First-principles data

crystal	symmetry	case	functional	remark	result	lab value
Cu$_{2}$CdSiS$_{4}$	I$\bar{4}$2m, no. 121	-	HSE06	-	calculated band gap 2.33 eV	Cu2CdSiS4 (orthorhombic, Pmn21): band gap = 2.45 eV
Mg$_{2}$Zn$_{2}$Ga	Immm, no. 71	-	r2SCAN	-	colour CIELAB (L*) 88; colour CIELAB (a*) 3; colour CIELAB (b*) -2; colour CIELAB (C*) 3	-
uklonskovite (NaMg(SO$_{4}$)F·2H$_{2}$O)	-	valence-band holes	r²SCAN + spin-orbit coupling	The holes are so heavy that they may hop rather than move in bands, which the calculation assumes	highest power factor over relaxation time (300 K) 6.0 ×10¹⁰ W/(m K² s); highest power factor over relaxation time (600 K) 6.8 ×10¹⁰ W/(m K² s); highest power factor over relaxation time (900 K) 6.5 ×10¹⁰ W/(m K² s)	-
Hf2Ti4Al3C3	C2/c	-	r2SCAN	-	nearest neighbours (Ti–C) 2.10 Å; nearest neighbours (Hf–C) 2.26 Å; nearest neighbours (Al–Al) 2.73 Å	-
Ce3N4	I-43d	(310) surface	r2SCAN	perhaps lowered by a distortion	surface energy 1.21 J/m²	-
NaTbSe$_{2}$	R$\bar{3}$m, no. 166	conduction electrons	HSE06	-	highest power factor over relaxation time (300 K) 12 ×10¹⁰ W/(m K² s); highest power factor over relaxation time (600 K) 33 ×10¹⁰ W/(m K² s); highest power factor over relaxation time (900 K) 59 ×10¹⁰ W/(m K² s)	-
Sr2MgWO6	I4/m	-	r2SCAN	-	mean Bader basin volume (Sr) 15.8 Å³; mean Bader basin volume (Mg) 4.5 Å³; mean Bader basin volume (W) 8.3 Å³; mean Bader basin volume (O) 13.2 Å³	-
AlAs/AlAs0.75P0.25 on GaAs(001)	-	-	HSE06 + spin-orbit coupling	-	electron barrier from the first layer into the second -0.120 eV; hole barrier from the first layer into the second 0.0892 eV; calculated first layer's gap 1.97 eV; calculated second layer's gap 1.94 eV	-
Tl$_{3}$Sm$_{2}$TbS$_{6}$	C2/m, no. 12	-	r²SCAN+rVV10	-	electron mass (along a) 0.61 m_e; electron mass (along b) 0.62 m_e; electron mass (normal to the ab plane) 8.1 m_e	-
SrCu2GaSe4	I-42m	-	r2SCAN	-	reflectance (450 nm) 28 %; reflectance (550 nm) 21 %; reflectance (633 nm) 23 %; reflectance (650 nm) 23 %	-
amorphous 28B$_{2}$O$_{3}$·48.5SiO$_{2}$·23.5Y$_{2}$O$_{3}$	-	-	r²SCAN+rVV10	a learned potential made the glass	longitudinal speed of sound 5.45 km/s; transverse speed of sound 2.91 km/s	-
BiCdO$_{2}$I	P2$_{1}$/m, no. 11	-	r2SCAN	-	r2SCAN gap without the coupling 2.57 eV	BiCdO2I (alloy, I4/mmm): band gap = 2.52 eV (nanostructure, optical absorption edge)
Pa2O5	C2/c	-	HSE06	-	calculated least direct gap 4.82 eV; calculated band gap with spin-orbit coupling 4.15 eV; calculated least direct gap with spin-orbit coupling 4.48 eV	-
InGeNbO6	P42nm	at 300 K	r2SCAN	-	lattice thermal conductivity within one 100 nm grain (a) 7.4 W/(m K); lattice thermal conductivity within one 100 nm grain (b) 7.4 W/(m K); lattice thermal conductivity within one 100 nm grain (c) 6.5 W/(m K)	-
BaCd$_{2}$N$_{2}$	P$\bar{3}$m1, no. 164	-	HSE06	-	lowest optical phonon at the zone centre (negative if imaginary) 85.01 cm⁻¹	-
InAlO$_{3}$	P6$_{3}$/mmc, no. 194	N atom occupying an O lattice site, site 4f at 1/3 2/3 0.09	r²SCAN with HSE06 band edges	-	zero phonon line (electron capture at charge 0) 2.13 eV; relaxation energy (electron capture at charge 0) 0.97 eV; mean phonon energy (electron capture at charge 0) 65 meV; lower bound on the Huang Rhys factor (electron capture at charge 0) 14.9; classical barrier to nonradiative capture (electron capture at charge 0) 0.35 eV; emission peak if radiative (electron capture at charge 0) 1.17 eV	-